Simulation summary

We ran revTPSS on orthorhombic Mg-In compound MgIn3 [Cmmm, no. 65] (remark: doubtful: the k-mesh, or the interpolation on it, may be too coarse) and found that its density of states within about 0.2 eV of the Fermi level is 0.406 states/eV per atom and its mean Fermi velocity is 10.13 10⁵ m/s.
When trigonal SnSeS [P3m1, no. 156] is calculated with r²SCAN, the formation energy is -0.45 eV/atom.
When rhombohedral Ba-Mg-Hg compound BaMg4Hg5 [R-3m, no. 166] is calculated with r²SCAN+rVV10, the density is 8.54 g/cm³, the energy above competing phases is 14 meV/atom, the cohesive energy is 1.66 eV/atom and the states at Fermi level is 0.43 per eV per atom.
We ran rVV10 on a sheet of TiVTe4 [P2/m] (1 layer) and found that its cleavage energy is 0.47 J/m2.
When monoclinic Hf6P2N [C2/m, no. 12] is calculated with r²SCAN, the density is 12.45 g/cm³, the energy above competing phases is 20 meV/atom, the cohesive energy is 6.70 eV/atom and the states at Fermi level is 0.43 per eV per atom.
When B1 strontium sulphide is calculated with PBE, the volume is 28.0 Å³/atom. Measurements on it find a volume of 27.26 Å³/atom (diffraction).
When orthorhombic sodium platinum hydride Na6Pt3H10 [Fmmm, no. 69] (start: r²SCAN) is calculated with G₀W₀@r²SCAN, the least direct gap by G0W0 from r2SCAN is 1.71 eV and the excess of the least direct gap over the band gap by G0W0 from r2SCAN is 0.00 eV.
When orthorhombic KSi2N3 [Cmc21, no. 36] is calculated with HSE06, the volume is 11.2 Å³/atom.